Simulation summary

K6Si2O7 (space group P21/c, no. 14) was studied in r2SCAN+rVV10, where its volume equals 16.6 Å³ per atom. Experiment gives it a volume of 17.05 Å³/atom (diffraction).

Within r²SCAN, niobium iron antimonide (space group F-43m, no. 216) (remark: signs depend on the cell's orientation) is found to have an electrons' part of the Pockels coefficient (r41) of -1.03 pm/V.